First-principles data

Nb8Sn3AuC4 in Imm2
functional: optB86b-vdW
density of states within about 0.4 eV of the Fermi level: 0.514 states/eV per atom

Y2AuZn5 in P21/m
functional: HSE06
density of states within about 0.4 eV of the Fermi level: 0.439 states/eV per atom

Sr2ZrTaO6 in Fm-3m, no. 225
functional: r2SCAN+D3(BJ)-ATM
density of states within about 0.4 eV of the Fermi level: 0.187 states/eV per atom

La8As4PSe3 in R-3m, no. 166, Y_La defect (next to 3 As and 3 Se), 1 in 16
functional: mBEEF
density of states within about 0.4 eV of the Fermi level: 0.373 states/eV per atom

TaHf7N4 in P3m1, no. 156, +0.8% biaxial strain in the (0001) plane
functional: AM05
density of states within about 0.4 eV of the Fermi level: 0.594 states/eV per atom

TaVB4 in P6/mmm, no. 191, 2 + 2 superlattice
functional: rSCAN
density of states within about 0.4 eV of the Fermi level: 0.364 states/eV per atom

Sc14Hf14Ir19Pd2 in P1, no. 1, close pair
functional: HSE06
density of states within about 0.4 eV of the Fermi level: 0.255 states/eV per atom

Nb3Au2 in I4/mmm, no. 139
functional: LDA
density of states within about 0.4 eV of the Fermi level: 0.654 states/eV per atom

MgRh2PdB in P2/m, Au substituting for Pd, 1 in 6
functional: HSE12s
density of states within about 0.4 eV of the Fermi level: 0.582 states/eV per atom

MgAuCu2 in P4/mmm, no. 123, neutral V_Au defect, 32-atom cell
functional: r2SCAN-L
density of states within about 0.4 eV of the Fermi level: 0.302 states/eV per atom

NdMnGe in P4/nmm, no. 129
functional: r2SCAN+SOC
remark: not the ground state
density of states within about 0.4 eV of the Fermi level: 1.069 states/eV per atom
largest spin moment on one atom: 3.380 μB
largest orbital moment on one atom, in size: 0.603 μB
measured: ordered moment 3.17 μB (for Mn, 2 K, neutron powder diffraction)

MnAu9Ni2 in P4/mmm, no. 123
functional: PBEsol
density of states within about 0.4 eV of the Fermi level: 0.805 states/eV per atom
spin polarisation near the Fermi level: 5.57 %
largest spin moment on one atom: 4.025 μB